{"formula": "As2 Cd1 Sn1", "sg": "P-4m2", "case": "+2.4% (001) biaxial strain", "xc": "mBEEF", "volume [Å³ per atom]": 29.1}
{"formula": "Sb1 Se2", "sg": "C2/m", "xc": "rev-vdW-DF2", "volume [Å³ per atom]": 28.4}
{"formula": "AgPuF6", "sg": "R-3", "xc": "r2SCAN+U", "volume [Å³ per atom]": 18.4}
{"formula": "Al5 Ga1 In2 S4 Se4", "sg": "Cm", "xc": "HSE06+D3", "volume [Å³ per atom]": 24.7}
{"formula": "NaVSi2O6 pyroxene", "xc": "HSE06+D3", "volume [Å³ per atom]": 10.4, "lab value": "volume = 10.67 Å³/atom (diffraction)"}
{"formula": "SrCu2O2", "sg": "I41/amd", "case": "+2% uniaxial strain along [001]", "xc": "PBEsol+D3", "volume [Å³ per atom]": 13.9}
{"formula": "Al1 Mn1 Mo1", "sg": "P4/nmm", "xc": "MACE-MPA-0 (machine-learned potential)", "volume [Å³ per atom]": 14.1}
{"formula": "Cs1 Ge1 I6 Sb1", "sg": "P312", "case": "under an applied pressure of 2 GPa", "xc": "LAK", "volume [Å³ per atom]": 44.3}
{"formula": "Ge1 Si1", "sg": "Fmmm", "case": "under an applied pressure of 1 GPa", "xc": "BEEF-vdW", "volume [Å³ per atom]": 23.0}
{"formula": "Ge1 N4 Zr2", "sg": "Pnma", "xc": "r²SCAN", "volume [Å³ per atom]": 12.8}
{"formula": "B4 Co1 Mn3", "sg": "Cmc21", "xc": "r²SCAN", "volume [Å³ per atom]": 8.2}
{"formula": "Ba2 Cl6 Li1 Na1", "sg": "P21/c", "xc": "r2SCAN+rVV10", "volume [Å³ per atom]": 25.5}
{"formula": "C4H9Br2NO2Pb2", "sg": "P-1", "xc": "r2SCAN+rVV10", "volume [Å³ per atom]": 12.9, "lab value": "volume = 13.11 Å³/atom (133 K, diffraction)"}
{"formula": "B8 Fe5 W3", "sg": "C2", "xc": "MACE-MPA-0 (machine-learned potential)", "volume [Å³ per atom]": 9.0}
{"formula": "InAl3Te4", "sg": "P63mc", "xc": "rVV10", "volume [Å³ per atom]": 33.2}
{"formula": "Hg3 Se4 Te2 Zn3", "sg": "P3m1", "case": "+3% (0001) biaxial strain", "xc": "Stillinger-Weber (force field)", "volume [Å³ per atom]": 27.9}